Ti4BiSb (space group Cmmm) was studied in DFT (r2SCAN), where its magnetisation equals 0.17 T and its spin polarisation at Fermi level equals -18 %.
CoMnScSi2 (space group #119) was studied in DFT (r2SCAN), where its magnetisation equals 0.59 T and its spin polarisation at Fermi level equals 57 %.
Within DFT (r2SCAN), La2In2Ge (space group Cmcm) is found to have a magnetisation of 0.033 T and a spin polarisation at Fermi level of 5 %.
Within r²SCAN+U, O12V5 (space group #5) is found to have a magnetisation of 0.060 T.
Cu3LiMnS4 (space group #215) was studied in DFT (r2SCAN), where its magnetisation equals 0.22 T and its spin polarisation at Fermi level equals 100 %.
Within DFT (r2SCAN), ordered Zr0.25Ti0.75Co (space group #123) is found to have a magnetisation of 0.38 T and a spin polarisation at Fermi level of 60 %.
Within r²SCAN+U, NiO4S (space group #63) is found to have a magnetisation of 0.00 T and a lead of parallel spins over the best other order of -10 meV per magnetic atom.
Within DFT (r2SCAN), MnCo2 (space group Cmcm) is found to have a magnetisation of 2.33 T and a spin polarisation at Fermi level of -34 %.
2H-CuFeO2 was studied in r²SCAN+U, where its magnetisation equals 0.00 T and its lead of parallel spins over the best other order equals -12 meV per magnetic atom. In experiments on CuFeO2 (delafossite, rhombohedral, R-3m), the saturation moment per atom is 1.25 μB (powder, in a saturating field, 8 K, pulsed-field magnetization).
N4Np2TaU (space group #10) was studied in DFT (r2SCAN), where its magnetisation equals 0.65 T and its spin polarisation at Fermi level equals 11 %.
Within r²SCAN+U+rVV10, CoPt(NH3)4(C2O4)2·4H2O (space group I222) is found to have a magnetisation of 0.092 T.
Within DFT (r2SCAN), Cr3S2Se2 (space group #12) is found to have a magnetisation of 0.88 T and a spin polarisation at Fermi level of 100 %.
Mn4C (space group Pm-3m) was studied in DFT (r2SCAN), where its magnetisation equals 1.00 T and its spin polarisation at Fermi level equals 22 %.
CaSbSc (space group #139) was studied in r²SCAN+rVV10, where its magnetisation equals 0.11 T and its spin polarisation at Fermi level equals 51 %.
Within r²SCAN+U, F6MnTl2V (space group #225) is found to have a magnetisation of 0.16 T.
Ba6Fe25S27 (space group #115) was studied in DFT (r2SCAN), where its magnetisation equals 0.25 T.
CuMn3(PO4)4 (space group Pm) was studied in r²SCAN+U, where its magnetisation equals 0.44 T and its spin polarisation at Fermi level equals 100 %.
Within r²SCAN+rVV10, Cr2Se3 (space group R-3m) is found to have a magnetisation of 0.69 T.
Within r²SCAN+U, F6NaSrV (space group #149) is found to have a magnetisation of 0.17 T.
Within r²SCAN+U, Cr3F12MoRb2 (space group #12) is found to have a magnetisation of 0.32 T and a spin polarisation at Fermi level of 100 %.
BMnO4Pb (space group #62) was studied in r²SCAN+U, where its magnetisation equals 0.53 T.
EuF6Ti (space group #225) was studied in DFT (r2SCAN), where its magnetisation equals 0.53 T.
Within DFT (r2SCAN), As2Ni4Zr (space group #136) is found to have a magnetisation of 0.072 T and a spin polarisation at Fermi level of -9 %.
Within r²SCAN+U, F6NiPu (space group #148) is found to have a magnetisation of 0.20 T.